First-principles data

Formula  Space group  System  Functional  Remark  Result  observed
Zr4GaN3  P63/mmc  neutral Ga vacancy, 48-atom cell  DFT (r2SCAN)  -  density of states within about 0.4 eV of the Fermi level 0.319 states/eV per atom  -
GaMn₂C  R3̄m  -  DFT (r2SCAN)  -  largest spin moment within a sphere 2.35 μB  GaMn2C (P63/mmc): ordered moment = 1.51 μB (film, 150 nm, for Mn, 300 K, neutron diffraction)
Rb3ScNb2O8  P-3m1  -  hybrid DFT (HSE06)  -  calculated least direct gap 5.76 eV; calculated band gap with spin-orbit coupling 5.59 eV  -
In₄AsP₃  Amm2  -  hybrid DFT (HSE06)  -  calculated least direct gap 1.11 eV; calculated band gap with spin-orbit coupling 1.05 eV  -
Ga₂Pt₆B  Fm3̄m  -  DFT (r2SCAN)  -  reflectance (450 nm) 52 %; reflectance (550 nm) 64 %; reflectance (633 nm) 65 %; reflectance (650 nm) 64 %  -
MnMoC  P2₁/c  double counting: fixed, bands: pbesol, kelvin: 600  PBEsol+DMFT at 600 K with a fixed double counting, paramagnetic  -  paramagnet's gap by DMFT 0.0 eV; paramagnet's largest lasting local moment along one axis by DMFT 2.23 μB; largest instantaneous local moment along one axis by DMFT 2.84 μB  -
B19 WIr  Pmma  -  HSE12+SOC  -  lowest optical phonon at the zone centre (negative if imaginary) 78.63 cm⁻¹  -
Cu₂Na₂TeSe  P6̄m2  -  DFT (r2SCAN)  -  field gradient Vzz (Na) -0.061 ×10²¹ V/m²; field gradient's asymmetry (Na) 0.00; quadrupole coupling size (Na) 0.154 MHz; highest NQR line (Na) 0.077 MHz; field gradient Vzz (Te) -4.54 ×10²¹ V/m²; field gradient's asymmetry (Te) 0.00  -
Mg5Ta3N8  R-3m  (10-11) surface, ending in half a plane of Mg2Ta2 over 4 N  DFT (r2SCAN)  -  mean surface energy 2.94 J/m²; mean tensile surface stress averaged over directions -2.3 N/m  -
CaGeO3 perovskite  Pnma  -  vdW-DF2  -  elastic constant C33 255 GPa; elastic constant C44 94.5 GPa; elastic constant C66 116 GPa  -
Zr₂NiLaN₄  Cmcm  -  DFT (r2SCAN)  -  electrons per atom (filled shells, La 5d) 1.5; band centre from the Fermi level (filled shells, La 5d) -3.43 eV; electrons per atom (filled shells, La 4f) 0.3; band centre from the Fermi level (filled shells, La 4f) -2.22 eV; electrons per atom (filled shells, Ni 3d) 8.5; band centre from the Fermi level (filled shells, Ni 3d) -2.36 eV  -
La₅Sb₃Br  P6₃/mcm  -  DFT (r2SCAN)  -  electron phonon coupling lambda 0.35; three lowest branches share of lambda 5 %; superconducting temperature 0.00 K; superconducting temperature anisotropic 0.00 K; Sommerfeld coefficient with phonon enhancement 17 mJ/(K² mol of formula units); states of both spins at Fermi level 0.61 per eV per atom  -
chalcopyrite SnZnP₂  I4̄2d  -  DFT (r2SCAN)  signs depend on the cell's orientation  ions' part of the Pockels coefficient (r63) 0.46 pm/V; ions' part of the Pockels coefficient (r41) 0.53 pm/V  -
PdCsO₆Br  P312  -  DFT (LDA)  -  volume 15.5 Å³ per atom  -
reidite (ZrSiO4)  I41/a  -0.75% biaxial strain in the (110) plane  hybrid DFT (HSE06)  doubtful  electron effective mass 3.71 electron masses  -
Sr₃PBr₃  I4₁32  -  r²SCAN+rVV10  -  isochoric specific heat at 298 K 0.316 J/(g K)  -
BaYTe2F  P4/mmm  -  DFT-PBEsol  -  elastic Debye temperature 235.9 K  -
GaPt₆Ca₂B  R3̄m  -  DFT (r2SCAN)  -  resistivity times mean free path along worst axis 17.8 ×10⁻¹⁶ Ω m²  -
HgMg₂S₃  Fdd2  substitutional Fe impurity at the Mg site, at (0, 0, 0) on Wyckoff site 8a, growth optimized to form this defect  r²SCAN with HSE06 band edges  -  formation energy with Fermi level in mid gap 0.09 eV  -
Sr2Au2GeSi  P4mm  -  OFR2  doubtful: it includes the strain energy of another functional's geometry  formation energy -0.50 eV per atom  -
In₃Y₁₀Te₃  P6̄2m  -  DFT (r2SCAN)  -  nearest neighbours (Y–Te) 3.06 Å; nearest neighbours (Y–In) 3.08 Å; nearest neighbours (Y–Y) 3.20 Å  -
SnNi₂S₃  P3̄m1  -  hybrid DFT (HSE06)  -  calculated least direct gap 0.62 eV  -
Au₆Sc₂Y  C2/m  -  DFT (r2SCAN)  -  volume 19.3 Å³ per atom  -
TiMn5Co6  Immm  -  DFT (r2SCAN)  -  site moments (Ti) -0.64 μB  -